Computed values

At the DFT-LDA level, Sc₂InN₃ [Immm] (+3% [100] uniaxial strain, lateral dimensions fixed) shows a calculated smallest direct gap of 1.553 eV. At the hybrid DFT (HSE06) level, YScAl₂N₄ [C2/m] (+2.4% equibiaxial strain in (010), other strain components zero) shows a calculated smallest direct gap of 2.620 eV. At the hybrid DFT (HSE06) level, rock-salt lead selenide (+1% isotropic strain within the (110) plane) shows a calculated smallest direct gap of 0.752 eV. As measured, unstrained PbSe (rocksalt, Fm-3m) has a smallest direct gap of 0.29 eV (300 K). At the DFT (r2SCAN) level, MgZn₃S₂Se₂ [R3m] (uniaxially strained by +0.5% along [0001]) shows a calculated smallest direct gap of 2.042 eV. According to hybrid DFT (HSE06), Ba2BiTaO6 [R-3] (at 20 GPa) has a calculated smallest direct gap of 3.181 eV. As measured, Ba2BiTaO6 (R-3) has a band gap of 3.2 eV (film, 40 nm, optical absorption). At the HISS+SOC level, C10H12As2O4 [P-1] shows a calculated smallest direct gap of 5.325 eV. According to TASK, Rb₂ThBr₂I₄ [C2/m] has a calculated smallest direct gap of 4.079 eV. According to r2SCAN+D3(BJ), RbK₂ScCl₆ [R3̄] (uniaxially strained by +1.5% along [112̄0]) has a calculated smallest direct gap of 4.708 eV. According to hybrid DFT (HSE06), Sr₃SiO [Imma] (+1% isotropic strain within the (100) plane) has a calculated smallest direct gap of 0.630 eV, an energy relative to the unstrained cell of 1.707 meV/atom and a mean in-plane stress, positive in tension of 1.142 GPa. In experiments on unstrained Sr3SiO (Pnma), the band gap is 0.84 eV (powder, diffuse reflectance). According to hybrid DFT (HSE06), LuO₂ [C2/m] has a calculated smallest direct gap of 5.947 eV. At the r2SCAN+D3(BJ) level, TeAsI [P2₁/m] shows a calculated smallest direct gap of 1.025 eV. At the WC level, Cs₂AgYCl₆ [Fm3̄m] shows a calculated smallest direct gap of 4.083 eV. At the hybrid DFT (HSE06) level, AgCu₃O₂ [P2] (in the InCu₃O₂ lattice) shows a calculated smallest direct gap of 1.562 eV. At the DFT (PBEsol) level, SiC (silicon carbide) [Pnnm] (remark: doubtful: the gap is so narrow that the bands may be crossed or inverted) shows a calculated smallest direct gap of 1.665 eV. As measured, SiC (3C, F-43m) has a smallest direct gap of 6.0 eV (298 K). At the GLLB-SC level, Zn2AlBiO6 [R3] (-1% biaxial strain in the (11-20) plane) shows a calculated smallest direct gap of 2.499 eV. At the HISS level, a (001)-oriented InAlSe₂ surface [C2/c] (slab thickness = 9.8 Å) shows a calculated smallest direct gap of 2.225 eV.